First-principles data

compound, symmetry, system, functional, remark, result, measured
C26H16O2, P21/c, at p = 0.5 GPa, rVV10, -, atomic volume 9.2 Å³/atom, "C26H16O2 (P21/c) at ambient pressure: volume = 10.26 Å³/atom (296 K, diffraction)"
BaZnIn, P63/mmc, -, r²SCAN, -, reflectance dip wavelength 460 nm; reflectivity at the dip 36 %, -
Eu2SnS4, Pbam, 151Eu Mössbauer spectrum, r²SCAN+rVV10, -, Eu Mössbauer isomer shift with respect to EuF3 -9.0 mm/s; Eu quadrupole coupling constant -10.75 mm/s; EFG Vzz (Eu) -8.55 ×10²¹ V/m²; electric field gradient asymmetry η at the europium nucleus 0.36, -
Ca3Be2(HPO4)2(PO4)2·4H2O, P-1, -, r²SCAN, -, energy above the convex hull 0.0 meV atom⁻¹; cohesive energy (E_coh) 4.98 eV per atom; density 2.58 g/cm³, "density = 2.54 g/cm³ (parafransoletite, specific gravity)"
4H-SiC with a Hf0.9Al0.1O1.95 overlayer, -, -, r²SCAN with hybrid band edges, a learned potential made the glass; this method failed a lab check: barrier for electrons, electron injection barrier 0.652 eV, -
Ag3RuBr2F6, C2/m, -, r²SCAN, -, atomic volume 18.2 Å³/atom, -
Nb2PdSn, P21/m, -, r²SCAN, -, mean Nb Bader volume 16.8 Å^3; mean Pd Bader volume 19.6 Å^3; mean Sn Bader volume 19.7 Å^3, -
MnMoFe2As4, Pm, -, HSE, -, computed E_gap 0.00 eV, -